crystal, symmetry, measured, theory, remark, result
cubic TaAu3Se4, P-43m, -, r²SCAN+rVV10, -, highest phonon frequency 238 cm-1; highest longitudinal phonon frequency at gamma 237 cm-1
orthorhombic barium trisulfide, P2_12_12, -, r²SCAN+rVV10, -, highest phonon frequency 463 cm-1; highest longitudinal phonon frequency at gamma 463 cm-1; mean phonon frequency 182 cm-1; Debye temperature of the mean phonon frequency 349 K; widest phonon gap 171 cm-1; zero point energy 33.8 meV/atom
triclinic Na2HPO4·H2O, P-1, -, r2SCAN, -, highest phonon frequency 3517 cm-1; highest longitudinal phonon frequency at gamma 3517 cm-1; mean phonon frequency 762 cm-1; Debye temperature of the mean phonon frequency 1462 K; widest phonon gap 1319 cm-1; zero point energy 141.8 meV/atom
NpI3, Cmcm, -, r²SCAN+rVV10, -, highest phonon frequency 140 cm-1; highest longitudinal phonon frequency at gamma 138 cm-1; mean phonon frequency 82 cm-1; Debye temperature of the mean phonon frequency 158 K; widest phonon gap 0 cm-1; zero point energy 15.3 meV/atom
rhombohedral TiIn2CaO6, R3, -, r2SCAN, -, highest phonon frequency 675 cm-1; highest longitudinal phonon frequency at gamma 675 cm-1; mean phonon frequency 338 cm-1; Debye temperature of the mean phonon frequency 648 K; widest phonon gap 18 cm-1; zero point energy 62.9 meV/atom
monoclinic praseodymium orthotantalate, P2_1/c, -, r2SCAN, -, highest phonon frequency 863 cm-1; mean phonon frequency 341 cm-1; Debye temperature of the mean phonon frequency 655 K; widest phonon gap 0 cm-1; zero point energy 63.5 meV/atom; isochoric specific heat at 298 K 0.302 J/(g K)
rhombohedral MgLa2SiO6, R-3, -, r2SCAN, -, highest phonon frequency 772 cm-1; mean phonon frequency 379 cm-1; Debye temperature of the mean phonon frequency 727 K; widest phonon gap 0 cm-1; zero point energy 70.5 meV/atom; isochoric specific heat at 298 K 0.434 J/(g K)
monoclinic ScSr2F7, P2_1/c, -, r2SCAN, -, highest phonon frequency 537 cm-1; highest longitudinal phonon frequency at gamma 537 cm-1; mean phonon frequency 253 cm-1; Debye temperature of the mean phonon frequency 486 K; widest phonon gap 0 cm-1; zero point energy 47.1 meV/atom
monoclinic Sr5P8, C2/m, -, r²SCAN+rVV10, -, highest phonon frequency 474 cm-1; highest longitudinal phonon frequency at gamma 474 cm-1; mean phonon frequency 207 cm-1; Debye temperature of the mean phonon frequency 397 K; widest phonon gap 40 cm-1; zero point energy 38.5 meV/atom
ThCr2Si2-type Ni2BaAs2, -, Ni2BaAs2 (C2/m): Debye temperature = 211 K, r2SCAN, -, highest phonon frequency 245 cm-1; mean phonon frequency 142 cm-1; Debye temperature of the mean phonon frequency 272 K; widest phonon gap 0 cm-1; zero point energy 26.3 meV/atom; isochoric specific heat at 298 K 0.294 J/(g K)
rock salt vanadium nitride, Fm-3m, "Debye temperature = 420 K (B1, calorimetric, computed per mole of metal atoms, not per mole of all atoms, low-temperature specific heat)", r2SCAN, -, highest phonon frequency 604 cm-1; mean phonon frequency 363 cm-1; Debye temperature of the mean phonon frequency 696 K; widest phonon gap 65 cm-1; zero point energy 67.5 meV/atom; isochoric specific heat at 298 K 0.586 J/(g K)
MgZnO2, R-3m, -, r2SCAN, -, highest phonon frequency 657 cm-1; highest longitudinal phonon frequency at gamma 657 cm-1; mean phonon frequency 335 cm-1; Debye temperature of the mean phonon frequency 643 K; widest phonon gap 0 cm-1; zero point energy 62.3 meV/atom
monoclinic C14H10O6U, C2/m, -, r²SCAN+rVV10, -, highest phonon frequency 3208 cm-1; mean phonon frequency 1022 cm-1; Debye temperature of the mean phonon frequency 1961 K; widest phonon gap 1535 cm-1; zero point energy 190.1 meV/atom; isochoric specific heat at 298 K 0.618 J/(g K)
monoclinic copper oxyselenite, -, -, r2SCAN, -, highest phonon frequency 809 cm-1; highest longitudinal phonon frequency at gamma 809 cm-1; mean phonon frequency 349 cm-1; Debye temperature of the mean phonon frequency 669 K; widest phonon gap 91 cm-1; zero point energy 64.9 meV/atom
orthorhombic SnScCuS4, Imma, -, r2SCAN, "may be too low, without LO-TO splitting", highest phonon frequency 388 cm-1
tetragonal CaRb2H4, I4/mmm, -, r2SCAN, -, highest phonon frequency 1325 cm-1; highest longitudinal phonon frequency at gamma 1231 cm-1; mean phonon frequency 432 cm-1; Debye temperature of the mean phonon frequency 829 K; widest phonon gap 150 cm-1; zero point energy 80.3 meV/atom